Simulation summary

Q: What does r²SCAN give for aluminum (Al)?
A: The V/N is 16 Å³/atom.
In experiments on Al (Fm-3m), the volume is 16.60 Å³/atom (diffraction).

Task: estimate the r²SCAN result for dolomite (CaMgC2O6) ((0001) plane strained biaxially by -3%) (remark: doubtful).
Answer: conduction-band effective mass 1.88 m₀